Simulation summary

r2SCAN predicts that tetragonal SrRh2SnP [P4/nmm, no. 129] has an electron occupation of the 3p subshell per phosphorus atom of 3.7 and a DOS-weighted average of E − E_F over occupied P 3p states of -4.62 eV.
r2SCAN predicts that monoclinic Ti8NiBi2 [C2/m, no. 12] has a highest spin moment in any atom-centred sphere of 0.80 Bohr magnetons.
PBEsol gives orthorhombic AlNiCu [Imma, no. 74] a lowest zone-centre optic mode frequency (negative when imaginary) of -57.90 cm⁻¹.
r2SCAN predicts that triclinic Ni2Rh5Ir2 [P-1, no. 2] has a mean atomic volume of 13 A^3/atom.
r2SCAN predicts that cubic ZnRh2In [Fm-3m, no. 225] has a lowest zone-centre optic mode frequency (negative when imaginary) of 171.5 cm⁻¹.
PBEsol predicts that tetragonal NaBiS2 [I4_1/amd, no. 141] has a mean atomic volume of 23 A^3/atom.
r2SCAN+rVV10 gives a-GeSbTeSe (atomic ratio Ge:Sb:Te:Se = 19:28:32:21) (remark: a learned potential made the glass; this method failed its lab check; its conductivities tend to be low) an Allen–Feldman κ at 100 K of 0.147 W/mK, an Allen–Feldman κ at 150 K of 0.153 W/mK, an Allen–Feldman κ at 200 K of 0.156 W/mK, an Allen–Feldman κ at 250 K of 0.157 W/mK, an Allen–Feldman κ at 400 K of 0.159 W/mK and an Allen–Feldman κ at 500 K of 0.159 W/mK.
HSE06 + spin-orbit coupling gives holes in K2ZrGe2O7 [C2/c] a S at carrier concentration 1e+18 cm⁻³ and T = 600 K of 796 μV/K, a S at carrier concentration 1e+19 cm⁻³ and T = 600 K of 597 μV/K, a S at carrier concentration 1e+20 cm⁻³ and T = 600 K of 400 μV/K and a S at carrier concentration 1e+21 cm⁻³ and T = 600 K of 207 μV/K.
r2SCAN gives MoP [Pnma] a stiffness coefficient c11 of 321 GPa, a stiffness coefficient c12 of 98.5 GPa, a stiffness coefficient c13 of 180 GPa, a stiffness coefficient c22 of 296 GPa, a stiffness coefficient c23 of 139 GPa and a stiffness coefficient c33 of 423 GPa.
r2SCAN gives tetragonal NaAcPb2Se4 [I4/mmm, no. 139] a lowest zone-centre optic mode frequency (negative when imaginary) of 20.53 cm⁻¹.
r2SCANh predicts that orthorhombic Ba2SiO4 has a formation energy of -3.3 eV atom⁻¹. As measured, it has a formation enthalpy of -2297 kJ/mol (298 K, calorimetry).
PBEsol predicts that tetragonal KMg4SbBi2 [P4/mmm, no. 123] (+0.8% uniaxial strain along [001]) has a mean atomic volume of 31 A^3/atom.
PBEsol predicts that rhombohedral Mn7Co [R-3m, no. 166] has a magnetic moment of 1.2 μB/atom.
r2SCAN predicts that Sn2PSe [R-3m] has a ⟨q_Bader⟩(Sn) of 0.91 e, a ⟨q_Bader⟩(P) of -0.98 e and a ⟨q_Bader⟩(Se) of -0.84 e.
HSE06 predicts that the Be_Ga defect in GaP (remark: shallow levels aren't counted) has a lowest-energy charge state throughout the bandgap of -1 e.
r2SCAN gives cubic Zr4N [Pm-3m, no. 221] a formation energy of -0.8 eV atom⁻¹.
r2SCAN predicts that monoclinic CsTe3I [P2/c, no. 13] has a crystal density of 4.44 g/cm³, a signed distance to the hull of all other phases (positive above) of 59 meV atom⁻¹ and a cohesive energy per atom of 2.40 eV atom⁻¹.
r2SCAN gives trigonal Ta2MoSi2C5 [P3m1, no. 156] (P3m1 order with 21% unlike pairs) a mean atomic volume of 12 A^3/atom.
SevenNet-0 (machine-learned potential) gives rhombohedral CaYB2S6 [R-3, no. 148] a formation energy of -1.1 eV atom⁻¹.
r2SCAN predicts that orthorhombic Ca2Ni2Au [Immm, no. 71] has a real part of the dielectric constant at a wavelength of 633 nm of -0.49 and an optical dielectric constant (imaginary part, 633 nm) of 15.
r2SCAN+rVV10 predicts that orthorhombic RhPd2Bi [Pmma, no. 51] has a magnetic moment of 0.0 μB/atom.
r2SCAN predicts that the AlN(000-1)/FeB4 interface has an interfacial energy per unit area (γ_int) of 2.18 J/m².
r2SCAN + spin-orbit coupling gives electrons in Y3CuSiS7 [P63] a S at carrier concentration 1e+18 cm⁻³ and T = 300 K of -524 μV/K, a S at carrier concentration 1e+19 cm⁻³ and T = 300 K of -328 μV/K, a S at carrier concentration 1e+20 cm⁻³ and T = 300 K of -148 μV/K and a S at carrier concentration 1e+21 cm⁻³ and T = 300 K of -21 μV/K.
r2SCAN+U gives rhombohedral ordered In0.5Al0.5CrO3 [R3, no. 146] (at 600 K) an ω at 50% κ_ph accumulation (100 nm grains) of 98 cm⁻¹ and an ω at 90% κ_ph accumulation (100 nm grains) of 303 cm⁻¹.
r2SCAN+rVV10 predicts that a small electron polaron in tetragonal Cd4BeSe5 [I-4, no. 82] (remark: no self-trapped carrier was found) has a trapping energy E_trap of 0.00 eV.
rigid-ion Morse (force field) gives SnSi3O8 [Pmmm] a lowest zone-centre optic mode frequency (negative when imaginary) of -115.0 cm⁻¹.
r2SCAN + spin-orbit coupling gives monoclinic AgSnAsTe3 [P2_1/m, no. 11] (remark: The undoped crystal's own electrons and holes change the coefficient by 10 μV/K or more up to 10¹⁹ per cm³ at 600 K and up to 10²⁰ at 900 K, and the second set's often at heavier doping and lower temperature too. Those values, of which some even have their sign reversed, hang on the gap, and on giving electrons and holes the same relaxation time. r2SCAN usually makes a gap too narrow. HSE06 gives these bands a gap of 0.54 eV) an intrinsic electrical conductivity divided by the relaxation time at 300 K of 0.0052 ×10¹⁸ per Ω m s, an intrinsic electrical conductivity divided by the relaxation time at 600 K of 0.48 ×10¹⁸ per Ω m s and an intrinsic electrical conductivity divided by the relaxation time at 900 K of 2.6 ×10¹⁸ per Ω m s.
r2SCAN gives monoclinic Ti2CuAu2 [C2/m, no. 12] a formation energy of -0.3 eV atom⁻¹.
r2SCAN predicts that the tetragonal Sc4PdIn3(1 1 0) surface [P4/mmm, no. 123] (11.6 Å film) has an electronic density of states near the Fermi level (within about 0.2 eV) of 0.706 states/eV per atom.
PBEsol gives Ba4CuZn [P4/mmm] a bulk modulus K of 17 GPa.
r2SCAN + spin-orbit coupling gives triclinic Ca(OH)I·4H2O [P-1, no. 2] a magnitude of the valence-band spin splitting of 0.00 meV, a valence-band linear Rashba/Dresselhaus spin-splitting coefficient of 0.00 eV Å, a spin-orbit-induced spin splitting in the conduction band of 0.00 meV and a k-linear conduction-band spin-splitting coefficient of 0.00 eV Å.
HSE06 predicts that Mg2BeCdS4 [R3m] has an a-axis lattice constant of 3.890 Å and a lattice parameter c of 77.59 Å.